Measurements on CuNaSe (P4/nmm) find a volume of 19.11 Å³/atom (diffraction). CuNaSe (P4/nmm, No. 129) was studied in a learned potential, at 300 K with vibrations, on a structure that the potential relaxed and DFT didn't, where its volume at 300 K with vibrations by a learned potential equals 19.03 Å³ per atom.
Within r2SCAN+D4, Ac2GeI2 (R-3m, No. 166) is found to have a volume of 41 Å³ per atom.